- stibnite Sb2S3 (space group Pnma), carriers: electrons: PBEsol, with the gap widened to HSE06's electronic permittivity with the gap widened to HSE06's 11.0, static permittivity with the gap widened to HSE06's 66.2
- monoclinic In2BaO4 (space group P2/c): r2SCAN net moment 0.0 μB per atom
- triclinic Sb3AsO6 (space group P-1): r²SCAN+rVV10 net moment 0.0 μB per atom
- monoclinic Mn3O5 (space group P2/c): r²SCAN+U energy of formation -1.9 eV per atom
- cubic RhGdNaH6 (space group F-43m): r2SCAN density 5.44 g/cm³, cohesive energy 3.24 eV/atom, states at Fermi level 0.18 per eV per atom
- trigonal ZnS (zinc monosulfide) (space group P3m1): Stillinger-Weber (force field) volume 20 Å³ per atom [experimental value: ZnS (4-layer polytype, P63mc): volume 19.81 Å³/atom (diffraction)]
- rhombohedral LuKTe2 (space group R-3m): PBE density 5.56 g/cm³, energy above competing phases -125 meV/atom, cohesive energy 3.80 eV/atom
- B1 strontium monosulfide: PBEsol volume 27 Å³ per atom [experimental value: volume 27.14 Å³/atom (diffraction)]
- rhombohedral AlBiO3 (space group R3c), on the lattice of BiFeO3: PBE calculated smallest direct gap 3.167 eV
- orthorhombic Ni3CuO4 (space group Cmmm): r²SCAN+U (remark: the magnetic order is undecided) net moment 0.0 μB per atom
- BaIn2Se4 (space group P4/nbm), gap: HSE06, wavelength: 589, thickness: 500: r²SCAN with independent particles and HSE06's gap, at long wavelengths long-wave refractive index by independent particles 2.39, long-wave birefringence by independent particles 0.171
- NaSrP (space group P63/mmc): PBEsol density 3.20 g/cm³